Computed values

Compound	Symmetry	System	experimental value	Method	Remark	Result
Ni6MgP4	P-6m2	-	-	PBEsol+DMFT	-	electronic specific heat coefficient 13.86 mJ/(mol K²)
SnNbZr2	P4/mmm	-	-	r2SCAN	-	distance to the convex hull 90 meV per atom; cohesive energy E_c 5.60 eV per atom; DOS at E_F 0.65 per eV per atom; Sommerfeld parameter γ from the bare DOS at E_F 6.12 mJ/(mol K²); density ρ 7.72 g/cc; heat of formation with spin-orbit effects included -0.333 eV per atom
Al17Fe4Yb5Si6	P4/mmm	-	-	r2SCAN	-	distance to the convex hull 90 meV per atom; cohesive energy E_c 3.98 eV per atom; DOS at E_F 0.39 per eV per atom; Sommerfeld parameter γ from the bare DOS at E_F 29.8 mJ/(mol K²); density ρ 5.49 g/cc; heat of formation with spin-orbit effects included -0.303 eV per atom
NiGdGeSi	Cmcm	-	-	r2SCAN	-	distance to the convex hull 0.0 meV per atom; cohesive energy E_c 5.13 eV per atom; DOS at E_F 0.33 per eV per atom; Sommerfeld parameter γ from the bare DOS at E_F 3.12 mJ/(mol K²); density ρ 7.72 g/cc
amorphous (Zr0.53Ti0.47)O2	-	-	-	r²SCAN+rVV10	a learned potential made the glass	vibrational entropy at 300 K 2.15 k_B per atom; zero-point energy per atom 71.7 meV per atom
CrScZnS4	Imma	-	-	r2SCAN	-	constant-volume heat capacity at 50 K 27.3 J/(mol K); constant-volume heat capacity at 100 K 79.1 J/(mol K); constant-volume heat capacity at 200 K 136.5 J/(mol K); constant-volume heat capacity at 298 K 155.4 J/(mol K); constant-volume heat capacity at 600 K 169.4 J/(mol K); constant-volume heat capacity at 1000 K 172.9 J/(mol K)
Pd4Te	Fdd2	-	Pd4Te (primitive cubic): density = 11.4 g/cm³ (pycnometry)	r2SCAN	-	distance to the convex hull 49 meV per atom; cohesive energy E_c 3.92 eV per atom; DOS at E_F 0.65 per eV per atom; Sommerfeld parameter γ from the bare DOS at E_F 7.65 mJ/(mol K²); density ρ 11.09 g/cc; heat of formation with spin-orbit effects included -0.176 eV per atom
TlAgTe	Pnma	-	standard entropy = 169 J/(mol K) (the lower of two values that differ by 6%, at 298 K, by electromotive force measurements)	PBEsol	-	softest optical mode frequency at q = 0 (negative if unstable) 24.44 cm^-1; mean linear expansion coefficient α at 300 K 22.52 ppm/K; mean Gruneisen parameter ⟨γ⟩ (300 K) 2.014; molar heat capacity at constant pressure and 300 K 76.98 J/(mol K); entropy (298.15 K) 170.46 J/(mol K)
Sn2Cr7Ga2Zn2Ba2O22	P-3m1	-	-	r²SCAN+U	-	constant-volume heat capacity at 50 K 81 J/(mol K); constant-volume heat capacity at 100 K 248 J/(mol K); constant-volume heat capacity at 200 K 529 J/(mol K); constant-volume heat capacity at 298 K 688 J/(mol K); constant-volume heat capacity at 600 K 851 J/(mol K); constant-volume heat capacity at 1000 K 895 J/(mol K)
TlNiTe	C2/m	on the lattice of NiTlSe	-	PBEsol+DMFT	-	electronic specific heat coefficient 2.637 mJ/(mol K²)
Sn4Zr2HfSb2	C2	-	-	r2SCAN	-	distance to the convex hull 37 meV per atom; cohesive energy E_c 4.42 eV per atom; DOS at E_F 0.33 per eV per atom; Sommerfeld parameter γ from the bare DOS at E_F 7.02 mJ/(mol K²); density ρ 8.80 g/cc; heat of formation with spin-orbit effects included -0.429 eV per atom
MoHfSi	P-62m	-	-	PBEsol+DMFT	-	electronic specific heat coefficient 9.654 mJ/(mol K²)
Ca2O2F2	C2/m	temperature: 300	-	PET-OMAD, anharmonic (SCPH), at 300 K, on a structure that the potential relaxed and DFT didn't	-	volume at 300 K from SCPH with a machine-learned potential 13.12 Å³ per atom; MLP-based SCPH phonon entropy S_ph at 300 K 129.6 J/(mol K)
Co3As	Cmcm	-	-	r2SCAN	-	distance to the convex hull 137 meV per atom; cohesive energy E_c 4.23 eV per atom; DOS at E_F 0.52 per eV per atom; Sommerfeld parameter γ from the bare DOS at E_F 4.92 mJ/(mol K²); density ρ 8.68 g/cc
LaNi2PO	Cmcm	-	-	PBEsol+DMFT	-	electronic specific heat coefficient 9.480 mJ/(mol K²)
Bi2PtNi	P-3m1	-	-	PBEsol+DMFT	-	electronic specific heat coefficient 6.212 mJ/(mol K²)